- PbSn2Te4 (#166): r²SCAN+rVV10 heat of formation -0.28 eV/atom
- As2MgPd5Y (#123): r²SCAN mean net atomic charge of Y from Bader analysis 1.83 e, mean net atomic charge of Mg from Bader analysis 1.60 e, mean net atomic charge of Pd from Bader analysis -0.53 e, mean net atomic charge of As from Bader analysis -0.39 e
- In4RhSc5 (#123): r²SCAN normalized volume derivative of the magnetic moment, (V/M)(dM/dV) 0.56, bulk modulus −V(∂P/∂V) 79.6 GPa
- CdPb4Se3Te2 (#8): r²SCAN mass density 7.885 g/cm^3, avg. NN distance rNN 3.032 Å, lattice parameter along the a axis 14.59 Å, unit-cell edge length b 4.398 Å, lattice constant c 10.79 Å, ∠(a, c) of the conventional cell 119.3 deg
- S2Sb2Se (#160): LDA calculated lowest direct band-gap energy E_dir 0.420 eV; vs expt.: S2Sb2Se (alloy, Pnma): band gap 1.42 eV (film, optical transmission)
- scheelite O4SrW, F_{O}: the study of a defect in HSE06 (with r²SCAN's lattice and size correction) acceptor transition level of the defect above the valence band maximum (HSE06) 5.49 eV, depth of the deepest CTL from the closest band edge (HSE06 hybrid functional) 1.93 eV, HSE06 dopant donor ionization energy EC − ED 1.93 eV
- Pd4Sn3Sr2 (#189): r²SCAN bulk modulus B0 74 GPa
- MgO9Zr4 (#12): r²SCAN highest polar LO phonon frequency 792 1/cm